{"formula": "perovskite potassium trifluoromagnesate", "xc": "HSE06@PBE", "theoretical minimum direct band gap [eV]": 9.789}
{"formula": "gallium(I) chloride", "sg": "C2/m", "xc": "r2SCAN+rVV10", "ρ [g/cc]": 3.29, "ΔE vs. competing phases [meV per atom]": 43, "energy of cohesion [eV/atom]": 3.07}
{"formula": "B1 lead sulphide", "case": "input structure: Pmmn, No. 59", "xc": "PET-OMAD-S (machine-learned potential)", "average volume per atom [Å3/atom]": 25.7, "measured": "volume 26.15 Å³/atom (diffraction)"}
{"formula": "Rb4MoO4(O2)", "sg": "P1", "xc": "r2SCAN+rVV10", "average volume per atom [Å3/atom]": 22.2}